Simulation summary

Compound, Symmetry, System, Functional, Remark, Result, experimental value
SrLaAg2Sn2, #164, -, PBEsol, -, elastic constant C33 52.02 GPa; elastic constant C44 27.14 GPa; Poisson's ratio (Hill average) 0.254; longitudinal speed of sound in a polycrystal 3.568 km/s; transverse speed of sound in a polycrystal 2.050 km/s; elastic Debye temperature 227.3 K, -
Na3Ca2TaO6, #70, at 600 K, r2SCAN, -, cubic forces at classical thermal displacements percent of harmonic 24; four phonon percent of heat carrying phonons scattering 14; tunnelling percent of conductivity 24, -
Zr0.3333O0.6667 glass, -, vacant O site (Va_{O}), HSE06, this method missed its lab check; a learned potential made the glass; only 3 of 12 sites gave a value, standard deviation over sites of the vertical level above valence band (charge +2 to +1) 0.10 eV, -
Zr2Be2Zn, Cmmm, -, r2SCAN, -, colour CIELAB (L*) 78; colour CIELAB (a*) 4; colour CIELAB (b*) 2; colour CIELAB (C*) 4, -
Pb3CuO4, #63, -, r2SCAN+rVV10, -, electron mass within layers 0.99 m_e; electron density of states mass 1.9 m_e; effective density of conduction states at 300 K 6.7e+19 per cm³; distance to the next conduction band of its spin 0.02 eV; hole mass 0.97 m_e; hole mass within layers 0.65 m_e, -
TiRh4Pt, F-43m, -, PBEsol, -, lowest optical phonon at the zone centre (negative if imaginary) -133.0 cm⁻¹, -
NASICON-type NaSn2(PO4)3, #167, Cr atom occupying a Sn lattice site (Cr_{Sn}), r2SCAN with HSE06 band edges, -, transition level above valence band (0/-1) 2.14 eV; transition level below conduction band (0/-1) 3.22 eV, -
LaZnGe, #187, -, r2SCAN, -, colour CIELAB (L*) 69; colour CIELAB (a*) 0.00; colour CIELAB (b*) -5; colour CIELAB (C*) 5, -
Mg3AgAu6, #11, -, r2SCAN, -, states at the Fermi level 0.26 per eV per atom, -
junction between Ga0.9375Al0.0625P and AlP on a (001) GaP substrate, -, -, HSE06 + SOC, -, electron barrier from the first layer into the second -0.582 eV; hole barrier from the first layer into the second 0.561 eV; calculated first layer's gap 2.225 eV; calculated second layer's gap 2.204 eV, -
Rb2CuTaSe4, Fddd, -, r2SCAN+rVV10, -, volume 30 Å³/atom, volume 31.01 Å³/atom (diffraction)
LaSn2BiO6, #148, +1% uniaxial strain along [11-20], PET-OMAD-S (machine-learned potential), -, volume 16 Å³/atom, -